{"compound": "CoNi₂Pd", "space_group": "R3m", "method": "r2SCAN meta-GGA", "computed bandgap energy [eV]": 0.00}
{"compound": "CaHfZn₁₇", "space_group": "R3m", "method": "r2SCAN meta-GGA", "reflection dip wavelength λ_dip [nm]": 600, "R_min at the reflectivity dip [%]": 60}
{"compound": "Nb3Ni2Pt3", "space_group": "Immm", "method": "r2SCAN meta-GGA", "plasma energy [eV]": 4.36, "Fermi-surface rms average of vF [×10⁵ m/s]": 3.56, "ρ0 × λ [×10⁻¹⁶ Ω m²]": 10.4, "minimum unscreened plasma frequency [eV]": 3.33, "ħω_p (max) [eV]": 5.52, "ρλ product along the best axis [×10⁻¹⁶ Ω m²]": 7.12}
{"compound": "AsBrZn₂", "space_group": "I4̄2d", "method": "rev-vdW-DF2", "mean atomic volume [Å³ per atom]": 25.4}
{"compound": "CdO₆SYb₂", "space_group": "P1̄", "method": "r2SCAN meta-GGA", "density of states at the Fermi level with spin-orbit coupling [per eV per atom]": 0.93}
{"compound": "BiCl₆Ir", "space_group": "C2", "method": "r²SCAN+rVV10", "mean Bader charge on bismuth atoms [e]": 1.74, "mean Bader charge on iridium atoms [e]": 1.04, "mean Bader charge on chlorine atoms [e]": -0.46}
{"compound": "Fe₃Ni", "space_group": "P4/mmm", "method": "r2SCAN meta-GGA", "magnetisation μ0M [T]": 2.27, "spin polarization of the density of states at the Fermi level [%]": -57}
{"compound": "zinc diphosphide", "space_group": "Pna2₁", "method": "r²SCAN+SOC", "intrinsic S at 900 K [uV/K]": -88}
{"compound": "Br₆CuInRb", "space_group": "P1", "method": "r²SCAN+rVV10", "computed minimum direct band gap [eV]": 0.96}
{"compound": "ordered RbCl₀.₇₅Br₀.₂₅", "space_group": "I4/mmm", "system": "substitutional barium impurity at the rubidium site (next to 2 Br and 4 Cl), 1 in 16", "method": "WC", "remark": "doubtful", "net spin magnetisation per cell [Bohr magnetons]": 0.250, "maximum spin magnetic moment on a single atom [Bohr magnetons]": 0.124}
{"compound": "O₁₂WY₆", "space_group": "R3̄", "system": "interstitial yttrium", "method": "DD-RSH-CAM", "remark": "further charges may be stable", "(3+/2+) level relative to the valence band maximum [eV]": 3.50, "(3+/2+) level's depth below the conduction band minimum [eV]": 2.29, "(2+/1+) level relative to the valence band maximum [eV]": 4.42}
{"compound": "TiGa₃(001)/Ni₃Sn₄(001) interface", "method": "r²SCAN+rVV10", "work of separation (WoS) [J m-2]": 2.48, "shortest distance across the interface [Å]": 2.36, "work function of TiGa₃ minus that of Ni₃Sn₄ [eV]": -0.198}
{"compound": "B₂K₂O₁₀Se₃", "space_group": "Pnma", "method": "HSE06 hybrid DFT", "computed bandgap energy [eV]": 5.65}
{"compound": "Ac₂H₈Pu", "space_group": "Immm", "method": "r2SCAN meta-GGA", "distance to the convex hull [meV per atom]": 37, "E_coh [eV atom⁻¹]": 3.26, "crystallographic density Dx [g cm⁻³]": 8.43, "formation energy with SOC [eV atom⁻¹]": -0.615}
{"compound": "Br₆Ca₂Sr", "space_group": "P6̄2m", "method": "r2SCAN meta-GGA", "electron effective mass m* [m_e]": 0.61}
{"compound": "PbSnTe₂", "space_group": "R3m", "system": "p-type carriers", "method": "r²SCAN+SOC", "remark": "The undoped crystal's own electrons and holes change the coefficient by 10 μV/K or more up to 10¹⁹ per cm³ at 300 K, up to 10²⁰ at 600 K and up to 10²⁰ at 900 K, and the second set's often at heavier doping and lower temperature too. Those values, of which some even have their sign reversed, hang on the gap, and on giving electrons and holes the same relaxation time. r2SCAN usually makes a gap too narrow. HSE06 gives these bands a gap of 0.16 eV", "S (300 K, doping 1e+19 cm⁻³) [uV/K]": 124, "S (300 K, doping 1e+20 cm⁻³) [uV/K]": 98, "S (300 K, doping 1e+21 cm⁻³) [uV/K]": 24}
{"compound": "CoTa₃", "space_group": "Pm3̄n", "method": "r2SCAN meta-GGA", "plasma energy [eV]": 3.06, "Fermi-surface rms average of vF [×10⁵ m/s]": 3.41, "ρ0 × λ [×10⁻¹⁶ Ω m²]": 19.1}
{"compound": "In₆La₅Sc", "space_group": "Immm", "method": "r2SCAN meta-GGA", "In 5s orbital occupancy per atom": 1.2, "barycentre of the filled part of the In 5s band referenced to the Fermi energy [eV]": -5.45, "In 5p orbital occupancy per atom": 2.0, "barycentre of the filled part of the In 5p band referenced to the Fermi energy [eV]": -1.68}
{"compound": "CdHgSe₃Zn", "space_group": "P3m1", "method": "DFT (PBEsol)", "remark": "without LO-TO splitting", "highest-frequency Γ mode without LO–TO splitting [cm-1]": 215}
{"compound": "KCdIn6", "space_group": "P4/mmm", "method": "r2SCAN meta-GGA", "ε1 at 633 nm": -7.3, "imaginary dielectric function ε2(633 nm)": 18}
{"compound": "beryllium", "space_group": "P6₃/mmc", "method": "r²SCAN+rVV10", "remark": "without LO-TO splitting", "highest-frequency Γ mode without LO–TO splitting [cm-1]": 713}
{"compound": "Co₃MoTi₄", "space_group": "P4/mmm", "method": "PET-OMat-S (machine-learned potential)", "ΔHf [eV atom⁻¹]": -0.32}
{"compound": "CeFrS₂", "space_group": "R3̄m", "method": "r²SCAN+rVV10", "valence-band hole effective mass within the ab plane [m_e]": 26}
{"compound": "AgFe₂GaTe₄", "space_group": "I4̄2m", "method": "r²SCAN+rVV10 and PBEsol+U", "band center of the strongest IR absorption [cm-1]": 209, "integrated intensity of the strongest infrared absorption band [km/mol]": 557, "total integrated IR intensity [km/mol]": 825, "highest infrared-active longitudinal optical mode frequency [cm-1]": 222}
{"compound": "IrLaNSi(100) surface", "space_group": "P4/nmm", "system": "outermost layer IrLaNSi, subsurface IrLaNSi", "method": "r2SCAN meta-GGA", "out-of-plane displacement of outer lanthanum atoms (positive away from the slab centre) [Å]": -0.23, "out-of-plane displacement of outer iridium atoms (positive away from the slab centre) [Å]": -0.08, "out-of-plane displacement of outer silicon atoms (positive away from the slab centre) [Å]": 0.12, "out-of-plane displacement of outer nitrogen atoms (positive away from the slab centre) [Å]": -0.43}
{"compound": "layered lithium cobalt oxide", "space_group": "R3̄m", "method": "r2SCAN meta-GGA", "ΔHf [eV atom⁻¹]": -1.75, "expt.": "formation enthalpy = -1.761 eV/atom (powder, 300 K)"}
{"compound": "Au₂InPd", "space_group": "F4̄3m", "method": "r2SCAN meta-GGA", "nearest-neighbour Au–Au distance [Å]": 2.83, "Au–In nearest-neighbor distance [Å]": 2.83, "Au–Pd nearest-neighbor distance [Å]": 2.83}
{"compound": "GaAs/GaAs₁₋ₓPₓ (x = 0.125) interface grown on GaAs₀.₈₇₅P₀.₁₂₅(110)", "method": "HSE06+SOC", "conduction band step from GaAs to GaAs₀.₈₇₅P₀.₁₂₅ [eV]": 0.047, "valence band step from GaAs₀.₈₇₅P₀.₁₂₅ to GaAs [eV]": 0.076, "computed Eg(GaAs) [eV]": 1.345, "computed Eg(GaAs₀.₈₇₅P₀.₁₂₅) [eV]": 1.467}
{"compound": "Ag₄Al₄Ca", "space_group": "I4/m", "method": "r2SCAN meta-GGA", "plasma energy [eV]": 3.67, "Fermi-surface rms average of vF [×10⁵ m/s]": 7.74, "ρ0 × λ [×10⁻¹⁶ Ω m²]": 30.3, "minimum unscreened plasma frequency [eV]": 3.25, "ħω_p (max) [eV]": 4.38, "ρλ product along the best axis [×10⁻¹⁶ Ω m²]": 22.7}
{"compound": "BiInCl4", "space_group": "C2/c", "method": "r²SCAN+rVV10", "mean atomic volume [Å³ per atom]": 33.5}
{"compound": "AuCdSb", "space_group": "P6₃mc", "system": "on the lattice of MgAuSb", "method": "r2SCAN meta-GGA", "computed bandgap energy [eV]": 0.00}
{"compound": "LaNiZn", "space_group": "C2/m", "method": "r2SCAN meta-GGA", "C44 [GPa]": 31.8, "C55 [GPa]": 26.2, "C66 [GPa]": 19.1, "C15 [GPa]": -12.6, "C25 [GPa]": 0.4, "C35 [GPa]": 0.7}